{"formula": "MgPb2S2SnTe2", "sg": "No. 10", "xc": "r2SCAN", "Γ-point frequency of the computational cell's topmost phonon branch [cm-1]": 235.7}
{"formula": "Mn2MoO6", "sg": "No. 136", "xc": "r2SCAN+U", "C11 [GPa]": 218, "C12 [GPa]": 133, "C13 [GPa]": 171, "C33 [GPa]": 402, "C44 [GPa]": 73.1, "C66 [GPa]": 128}
{"formula": "double perovskite Ba2MoO6Zn", "xc": "r2SCAN", "remark": "without LO-TO splitting", "maximum zone-center phonon frequency (no LO-TO splitting) [cm-1]": 779, "expt.": "highest zone-centre phonon 785 cm⁻¹ (powder, Raman)"}
{"formula": "O20Sn9Ti", "sg": "No. 12", "case": "Cl_O, site 4i at 0.06 0 0.25", "xc": "r2SCAN with HSE06 band edges", "remark": "further charges may be stable", "zero-phonon line (ZPL) for hole capture at q = 0 [eV]": 2.87, "E_rel (h⁺ capture at q = 0) [eV]": 0.78, "average vibrational quantum for hole capture by a center of charge 0 [meV]": 73, "Huang–Rhys factor (lower bound) for hole capture in the 0 charge state": 10.7, "classical hole capture barrier (q = 0) [eV]": 1.39, "emission maximum assuming radiative hole capture by a center of charge 0 [eV]": 2.09}
{"formula": "AsLaPd", "sg": "No. 194", "case": "(10-10) surface, top layer PdAs, then 2 La", "xc": "r2SCAN", "half the trace of the surface stress tensor (tensile positive) [N/m]": 0.1}
{"formula": "P42/mnm IrO2(110) on P6/mmm NbB2(10-11)", "xc": "r2SCAN+rVV10", "work of separation (WoS) [J/m²]": 2.58, "minimum atom–atom distance between film and substrate [Å]": 1.46, "Φ(IrO2) − Φ(NbB2) [eV]": 1.65}
{"formula": "Ga3La7N2", "sg": "No. 65", "xc": "r2SCAN", "worst-axis ρ_0λ [×10⁻¹⁶ Ω m²]": 27.1}
{"formula": "BiPtTe", "sg": "P213", "xc": "HSE06", "calculated energy gap including spin-orbit interaction [eV]": 0.00, "expt.": "BiPtTe (pyrite type): band gap 0 eV (a metal, no gap)"}
{"formula": "B6FeO13Zn3", "sg": "No. 8", "xc": "r2SCAN+U, at 300 K with vibrations", "finite-temperature volume V at 300 K (r²SCAN+U, vibrations included) [A^3/atom]": 9.20}
{"formula": "Al5Cu2Ru3", "sg": "No. 123", "xc": "PBEsol", "lowest zone-center optical phonon frequency (negative if imaginary) [cm-1]": 82.01, "basal-plane resistivity due to electron-phonon scattering at 300 K [μΩ-cm]": 10.07, "c-axis resistivity due to electron-phonon scattering at 300 K [μΩ-cm]": 22.21, "electron-phonon coupling constant λ": 0.317, "mean free path of electrons at 300 K [nm]": 9.340}
{"formula": "Cd2InPd3", "sg": "No. 65", "xc": "r2SCAN", "reflectance (λ = 450 nm) [%]": 39, "reflectance (λ = 550 nm) [%]": 50, "reflectance (λ = 633 nm) [%]": 71, "reflectance (λ = 650 nm) [%]": 75}
{"formula": "Ba3(PSe4)(PO4)", "sg": "P-1", "case": "electrons", "xc": "r2SCAN with spin–orbit coupling", "Seebeck coefficient (1e+18 cm⁻³ doping, 600 K) [μV/K]": -590, "Seebeck coefficient (1e+19 cm⁻³ doping, 600 K) [μV/K]": -392, "Seebeck coefficient (1e+20 cm⁻³ doping, 600 K) [μV/K]": -199, "Seebeck coefficient (1e+21 cm⁻³ doping, 600 K) [μV/K]": -30}